Calculated properties

Formula, Symmetry, Case, Theory, Volume [Å³ per atom], expt.
alpha-quartz germanium dioxide, P3_121, (0001) plane strained biaxially by -3%, r2SCAN+D3(BJ), 12.7, "unstrained GeO2 (P3121): volume = 13.54 Å³/atom (298 K, diffraction)"
Co2NbTe3, P21/m, -, r2SCAN+rVV10, 23.0, -